orthorhombic Ti2Pd3NiGe3 in Amm2, no. 38 (-0.75% biaxial strain in the (001) plane) was studied in DFT-r2SCAN, where its N(E) within ~0.2 eV of EF equals 0.855 states/eV per atom, its strain-induced change in total energy equals 1.379 meV per atom and its mean in-plane stress σ∥ (positive = tensile) equals -1.789 GPa.
triclinic C10H22MnN4O16P4 in P-1, no. 2 was studied in r2SCAN+rVV10, where its length of lattice vector a equals 7.183 Å, its b-axis lattice constant equals 8.696 Å, its c lattice constant equals 9.408 Å, its mass density equals 2.019 g/cm³, its average nearest-neighbor distance equals 1.179 Å and its shortest center-to-vertex distance in the P coordination polyhedron equals 1.502 Å. When C10H22MnN4O16P4 (P-1) is measured, a = 7.441, b = 8.566, c = 9.68 Å (single crystal, 153 K, single-crystal X-ray diffraction, on the paper's own axes).
monoclinic K2CdSb2 in C2/m, no. 12 was studied in DFT-HSE06, where its calculated electronic band gap equals 0.0 eV.
A15 Mo3Pt was studied in PBEsol + SOC, where its superconducting energy gap equals 1.5 meV, its spread in the pairing gap Δ equals 58 %, its London penetration depth λL equals 61 nm, its coherence length equals 24 nm, its phonon-enhanced Sommerfeld coefficient equals 19 mJ/(K² mol of formula units) and its DOS at EF summed over both spin channels equals 1.01 per eV per atom.
Within DFT-r2SCAN, orthorhombic ordered Cs0.25K0.75Cl in Cmmm, no. 65 (+3% biaxial strain in the (010) plane) is found to have an atomic volume of 36 Å3/atom.
Within DFT (LDA), Sr2Ir in Fm-3m is found to have an enthalpy of formation of -0.1 eV per atom.
the cubic ZrCu2Ga(110) surface in Fm-3m, no. 225 (6.5 Å film) was studied in DFT-r2SCAN, where its N(E) within ~0.2 eV of EF equals 0.564 states/eV per atom.
Within DFT-r2SCAN, orthorhombic SrPd2Ag2Al in Cmmm, no. 65 is found to have an enthalpy of formation of -0.5 eV per atom.
P-type transport in orthorhombic Ba2BiVO6 in Cmc21, no. 36 was studied in HSE06 + SOC, where its Seebeck coefficient (1e+18 cm⁻³ doping, 900 K) equals 763 uV/K, its Seebeck coefficient (1e+19 cm⁻³ doping, 900 K) equals 564 uV/K, its Seebeck coefficient (1e+20 cm⁻³ doping, 900 K) equals 365 uV/K and its Seebeck coefficient (1e+21 cm⁻³ doping, 900 K) equals 159 uV/K.
Within DFT-r2SCAN, monoclinic PuMoN3 in P21/m, no. 11 is found to have a density of states at the Fermi level with spin-orbit coupling of 0.17 per eV per atom.
Within DFT-r2SCAN, orthorhombic Ba3Pd4As4 in Pmmm, no. 47 is found to have an imaginary part of the dielectric constant due to interband transitions at 3 eV of 8.6 and an imaginary part of the dielectric constant due to interband transitions at 5 eV of 6.7.
Within r2SCAN+rVV10, orthorhombic BaCaMnSe3 in Cmcm, no. 63 is found to have a spacing between the uppermost valence band and the next one of like spin of 0.00 eV.